Q: What does r2SCAN+rVV10 give for tetragonal AgInSe₂?
A: The density is 5.73 g/cm³, the energy above competing phases is -18 meV/atom and the cohesive energy is 3.30 eV/atom.
Experimentally, it has a density of 5.81 g/cm³ (chalcopyrite, X-ray) and a cohesive energy of 3.122 eV per atom (heat of atomization).

Task: estimate the HSE06 + spin-orbit coupling result for hexagonal TeZn (P6₄22, hexagonal).
Answer: undoped carriers of each sign (900 K) 1.2e+16 per cm³

Task: estimate the r²SCAN result for monoclinic LiO₆OsPm₂ (P2₁/c, monoclinic).
Answer: nearest neighbours (Os–O) 1.96 Å, nearest neighbours (Li–O) 2.05 Å and nearest neighbours (Pm–O) 2.33 Å

Task: estimate the r2SCAN+U result for monoclinic AgFeO₇P₂ (P2₁/c, monoclinic).
Answer: energy above hull 0.0 meV/atom and density 4.26 g/cm³

Task: estimate the r²SCAN result for FeAs2 (Pnnm) (at 4 GPa).
Answer: volume 14.6 Å³/atom
Experimentally, FeAs2 (Pnnm) at ambient pressure has a volume of 15.24 Å³/atom (diffraction).

Q: What does r2SCAN with HSE06 band edges give for a substitutional N impurity at the O site (N_O) in monoclinic Bi₁₄O₃₆Se₅ (C2, monoclinic) (4c position, (x, y, z) = (0.19, 0.76, 0.95), μ_i fixed by equilibrium with the crystal's decomposition products)?
A: The formation energy with Fermi level in mid gap is 4.35 eV.

Q: What does HSE give for orthorhombic CdMg₅S₂Se₃Te (Pmm2, orthorhombic)?
A: The computed band gap is 1.09 eV.

Q: What does r²SCAN give for orthorhombic CdP₂ (Pna2₁, orthorhombic) (evaluated at temperature T = 300 K)?
A: The lattice thermal conductivity (a) is 9.0 W/(m K), the lattice thermal conductivity (b) is 8.8 W/(m K) and the lattice thermal conductivity (c) is 10 W/(m K).
Experiment gives CdP2 (P43212) a thermal conductivity of 15 W/(m K) (single crystal, 300 K).